At the r2SCAN meta-GGA level, monoclinic Ra₃TcO₆ (C2/m, no. 12) shows an atomic volume of 17.9 Å3/atom.

At the r²SCAN + spin-orbit coupling level, rhombohedral C₂₁H₃₀AuF₆Sb (R3, no. 146) shows an electronic band gap at the r2SCAN+SOC level of 3.88 eV.

According to r²SCAN+rVV10, hexagonal Sm₄Ni₁₀As₇ (P6̄, no. 174) has a minimum directional plasma frequency of 1.13 eV, a highest plasma frequency ωp in any direction of 2.47 eV, an rms Fermi velocity of 1.60 10⁵ m/s, an electron mean free path–resistivity product λρ_0 of 30.0 10⁻¹⁶ Ω m², a ρλ figure of merit along the optimum axis of 15.6 10⁻¹⁶ Ω m² and a ρ0λ along the worst transport axis of 55.9 10⁻¹⁶ Ω m².

At the r2SCAN meta-GGA level, SrAu4In2Al (R-3m) shows a Bader partial charge averaged over Sr sites of 1.45 e, a Bader partial charge averaged over Au sites of -1.09 e, a Bader partial charge averaged over In sites of 0.55 e and a Bader partial charge averaged over Al sites of 1.80 e.

According to HSE06 hybrid DFT, tetragonal In₃BN₂P₂ (P4̄m2, no. 115) has an average DOS within approximately ±0.2 eV of the Fermi level of 0.061 states/eV per atom.

According to r2SCAN meta-GGA, cubic niobium-tin has an EFG Vzz (Nb) of 5.41 ×10²¹ V/m², a quadrupole asymmetry parameter for niobium of 0.00, a magnitude of the Nb quadrupole coupling constant of 41.8 MHz, a highest Nb NQR frequency of 6.97 MHz and an EFG Vzz (Sn) of 0.00 ×10²¹ V/m².

At the r2SCAN meta-GGA level, cubic Sr₂Ge (distrontium germanide) (Fm3̄m, no. 225) shows a frequency of the strongest IR mode of 124 cm⁻¹, an integrated molar absorption coefficient of the strongest IR band of 678 km/mol, an IR intensity summed over all modes of 678 km/mol and a highest polar LO phonon frequency of 162 cm⁻¹.

According to DSH, vacancy-ordered double perovskite cesium hexachloroplatinate has a computed minimum direct band gap of 5.140 eV. Experimentally, it has an optical gap of 2.16 eV (powder).

According to r²SCAN with HSE06 band edges, ScZn₁₂ on Si(110) (remark: this method failed its lab check) has an n-type Schottky barrier height of 0.44 eV and a p-type Schottky barrier height of 0.68 eV.

According to r2SCAN meta-GGA, rhombohedral Pd₃RhTe₆ (R3, no. 146) has a bare Drude plasma energy of 3.54 eV, a lowest of the three principal unscreened plasma energies of 3.47 eV, an energy of the lowest plasmon mode of 17.61 eV, a plasmonic FOM (−Re ε/Im ε) at 633 nm of 0.10, a solar-weighted absorptance of an optically thick sample of 38 % and a luminous transmittance T_lum for a 10 nm thin film of 22 %.

According to r²SCAN with HSE06 band edges, substitutional Al on the C site in orthorhombic MgB₂C₂ (Cmce, no. 64) (site 16g at 0.12 0.17 0.22, in the growth that favours it most) (remark: further charges may be stable) has a defect formation energy at mid-gap of 5.30 eV.

According to r2SCAN meta-GGA, YInO3 (P63cm) has a Bader partial charge averaged over Y sites of 2.26 e, a Bader partial charge averaged over In sites of 1.90 e and a Bader partial charge averaged over O sites of -1.39 e.

At the r2SCAN meta-GGA level, monoclinic Ag₂HgGeSSe₃ (Cm, no. 8) (-0.5% biaxial strain in the (001) plane) shows a distance from Ag to its farthest first-shell neighbor of 2.678 angstrom and a strain component in the direction normal to (001) of 0.717 %.

According to r2SCAN meta-GGA, Bi6TiO8(PO4)2 (C2) has a P 3p orbital occupancy per atom of 1.1, a phosphorus 3p band centre (filled states only, valence band top at zero) of -5.13 eV, an O 2p orbital occupancy per atom of 5.0 and an oxygen 2p band centre (filled states only, valence band top at zero) of -2.60 eV.

At the vdW-DF3-opt2 level, monoclinic NbOI₃ (niobium oxytriiodide) (C2/m, no. 12) shows an atomic volume of 30.8 Å3/atom.

According to r2SCAN meta-GGA, hexagonal MnPd₅ (P6̄2m, no. 189) (remark: metallic, and in good metals electrons carry most of the heat) has a Pugh's ductility index (B/G) of 3.27, a longitudinal sound velocity of 4.67 km/s, a shear wave velocity of 2.18 km/s, a vm of 2.45 km/s, a Debye temperature (ΘD) of 296 K and a minimum phonon thermal conductivity of 0.83 W/mK.

At the HSE06 hybrid DFT level, monoclinic KNiScS₃ (P2₁/m, no. 11) shows a computed smallest direct gap of 1.45 eV.

According to r²SCAN with HSE06 band edges, interstitial H in Ca2Al2Sn2O9 (Pbcn) (remark: further charges may be stable) has a trap level Et − Ev (1+/1−) of 4.62 eV and a trap depth Ec − Et (1+/1−) of 0.21 eV.

According to r²SCAN+U, MgTi2O4 (P1) has a Js of 0.15 T.

According to TPSSh, a neutral vacant Tl site in rhombohedral TlGaF₆ (R3̄, no. 148) (32-atom cell) has a computed largest gap near EF of 3.343 eV, a computed gap between the highest occupied and lowest unoccupied levels of 0.394 eV, a total spin magnetic moment of the cell of 3 μ_B and a highest spin moment of any atom of 0.381 μ_B.

At the r2SCAN meta-GGA level, the (010) surface of Y5Al4 (C2/m) (ending in Y5Al4 over Y5Al4) shows a direction-averaged surface stress (tensile positive) of 0.6 N/m.

At the r²SCAN+rVV10 level, Ta2Se (P4/nmm) shows a density of electronic states at εF of 0.62 per eV per atom.

According to r2SCAN meta-GGA, trigonal LiSiC (P3̄m1, no. 164) has a formation enthalpy of -0.14 eV per atom.

According to r²SCAN+rVV10 with HSE06 band edges, a film of CdTe(110) [F4̄3m] on ScPtSb(110) [F4̄3m] has a valence band offset ΔEv (positive if lower in ScPtSb) of -1.54 eV and a conduction band offset ΔEc (positive if lower in ScPtSb) of -1.03 eV.

According to optB88-vdW, hexagonal MnS₂ (manganese disulfide) (P6₃/mmc, no. 194) has an average DOS within approximately ±0.4 eV of the Fermi level of 0.522 states/eV per atom, a spin polarization near EF of 70.34 % and a highest spin moment of any atom of 1.198 μ_B. As measured, MnS2 (Pa-3) has an ordered moment of 5 μB (for Mn, 4.2 K).

According to r2SCAN meta-GGA, monoclinic Ca₂Re₃O₁₂ (C2/c, no. 15) has a maximum magnetic moment on an individual atom of 0.14 μ_B and a Js of 0.05 T.

According to r²SCAN+U, Ba3VO5 (I4/mcm) has a Pugh's ductility index (B/G) of 2.20, a longitudinal sound velocity of 4.65 km/s, a shear wave velocity of 2.48 km/s, a vm of 2.77 km/s, a Debye temperature (ΘD) of 318 K and a minimum phonon thermal conductivity of 0.79 W/mK.

At the r2SCAN meta-GGA level, triclinic CsHP₂O₆ (P1̄, no. 2) shows an energy above the convex hull of 0.0 meV/atom, a cohesive energy of 4.87 eV per atom and a density ρ of 3.03 g/cc.

At the r2SCAN meta-GGA level, a (111)-oriented cubic Cs₂SbBr₆ surface (Fm3̄m, no. 225) shows an E_surf of 0.08 J m⁻².

At the HISS+SOC level, tetragonal TaP (tantalum phosphide) (I4₁md, no. 109) (+1.6% uniaxial strain along [110]) shows an atomic volume of 15.6 Å3/atom.

At the r2SCAN meta-GGA level, trigonal ordered Mg₀.₂Zn₀.₈O (P3m1, no. 156) shows a formation enthalpy of -1.89 eV per atom.

According to HSE12, a (112̄0)-oriented rhombohedral InAl₂BAs₄ surface (R3m, no. 160) (7.9 Å film) has a computed energy gap of 1.66 eV.